Calculated properties

RuNi2Cu (space group P-6m2, No. 187) by MACE-MPA-0 (machine-learned potential) => mean atomic volume 12 A^3/atom
Hf2Co2Zn3 (space group C2/m, No. 12) by r2SCAN meta-GGA => magnitude of the Co spin magnetic moment with spin-orbit coupling 1.02 Bohr magnetons
NaYMgWO6 (space group P21) by r2SCAN meta-GGA (remark: signs depend on the cell's orientation) => r63 Pockels coefficient -0.06 pm/V, r43 Pockels coefficient 0.04 pm/V
BaSr2Re2O9 (space group R-3m) by HSE06 hybrid DFT => magnitude of the largest Re magnetic moment within atomic spheres 0.37 Bohr magnetons
Y3Co2Ge4 (space group C2/m) by r2SCAN meta-GGA => Y RMS displacement per axis at 298 K 0.076 Å, Co RMS displacement per axis at 298 K 0.079 Å, Ge RMS displacement per axis at 298 K 0.079 Å
zircon-type GdVO4 by r²SCAN+D4 => formation energy from the elements -3.3 eV atom⁻¹
C6H6N4O8 (space group P-1, No. 2) by r²SCAN+rVV10 => elastic modulus c11 36.3 GPa, elastic modulus c12 14.6 GPa, elastic modulus c13 5.3 GPa, elastic modulus c22 34.1 GPa, elastic modulus c23 15.3 GPa, elastic modulus c33 28.9 GPa
PtNi5 (space group P4/mmm), on the lattice of CoNi5 by MACE-MPA-0 (machine-learned potential) (remark: without LO-TO splitting) => highest phonon wavenumber at q = 0 (without LO–TO splitting) 307 cm-1
PdGa2I8 (space group C2/m, No. 12) by r²SCAN+rVV10 => mean atomic volume 39 A^3/atom [measured: volume = 39.67 Å³/atom (diffraction)]
Ca2MnB10 (space group Pbam, No. 55) by r2SCAN meta-GGA => Ca 3d PDOS at E_F (states/eV/Ca atom) 0.028, Mn 3d PDOS at E_F (states/eV/Mn atom) 0.13, B 2p PDOS at E_F (states/eV/B atom) 0.040
NbO (space group P4/nmm, No. 129) by DFT (PBEsol) => mean atomic volume 11 A^3/atom [measured: NbO (Pm-3m): volume = 12.44 Å³/atom (diffraction)]
NpFeRh2 (space group P4/mmm, No. 123) by r2SCAN meta-GGA => bare intraband plasma frequency ħω_p 4.62 eV, smallest principal value of unscreened ħω_p 4.42 eV, lowest-energy plasmon 11.91 eV, opaque-surface solar absorptance α_sol 43 %, visible light transmission (VLT) through a 10 nm film 20 %, width of the hyperbolic frequency range 0.00 eV
Zn2Ge3O8 (space group P4332), electrons by HSE06 + spin-orbit coupling => Seebeck coefficient α for a doping density of 1e+18/cm³ at 900 K -483 μV K⁻¹, Seebeck coefficient α for a doping density of 1e+19/cm³ at 900 K -288 μV K⁻¹, Seebeck coefficient α for a doping density of 1e+20/cm³ at 900 K -118 μV K⁻¹
B2 ScRh, (100)-oriented surface, half a layer of Rh termination above Sc by r2SCAN meta-GGA => E_vac − E_F 3.5 eV
Ga5AlAs2Sb4 (space group P3m1, No. 156) by MACE-MPA-0 (machine-learned potential) => frequency of the lowest Γ-point optical mode (negative values denote imaginary frequencies) 29.42 cm-1
CaAgAuSi2 (space group I-4m2, No. 119) by r2SCAN meta-GGA => optical absorption per unit volume of a small spherical particle in water between 400 and 700 nm 17 μm²/μm³, optical absorption per unit volume of a small spherical particle in water between 700 and 1350 nm 9.8 μm²/μm³
R-3m RbErO2(10-11) on Pm-3m CsPbCl3(110) by r²SCAN+rVV10 with HSE06 band edges (remark: 4f levels left out) => valence band offset of the film with respect to the substrate -0.77 eV
NaLi2TlF6 (space group R3, No. 146) by r2SCAN meta-GGA => DOS effective mass m_d* of the conduction band 0.76 m₀, effective DOS N_c (T = 300 K) 1.7e+19 per cm³, effective mass of holes 9.8 m₀, density-of-states mass m_d* for holes 13 m₀, N_v at 300 K 1.2e+21 per cm³, VB1–VB2 splitting 0.00 eV
Ga2BP3 (space group Cm, No. 8), (010)-oriented surface, 16.3-Å-thick slab by DFT-LDA (remark: doubtful: it includes the strain energy of another functional's geometry) => E_surf 1.1 J/m²
Ta(110)/ML h-BN by r²SCAN+rVV10 => W_ad (unrelaxed) 0.333 J/m², vertical separation d_z at the interface 3.785 Å, work function Φ of the contact 4.981 eV, vacuum-level shift ΔE_vac upon sheet adsorption -0.803 eV
KPb2LaBr8 (space group P2/m) by r²SCAN+rVV10 => electron mass parallel to the b-axis 0.36 m₀, m_e* at 10° from c 1.4 m₀, effective mass of conduction electrons along a direction inclined 10° to the reciprocal lattice vector a* 5.6 m₀
TiIr3O8 (space group R-3), F substituting for O (next to 3 Ir), 1 in 16 by PBEsol+DMFT => maximum PM-phase persistent d-shell moment 0.022 Bohr magnetons, max. d-shell μ_inst 1.153 Bohr magnetons
Cu2HgSiSeS3 (space group Cm, No. 8), gap: own, wavelength: 589, thickness: 500 by r²SCAN with independent particles and r²SCANh's gap, where absorption reaches 1 per μm => absorption onset (α = 1 μm⁻¹) 1.32 eV
V4SiC3 (space group P63/mmc) by r2SCAN meta-GGA => bulk elastic modulus 253 GPa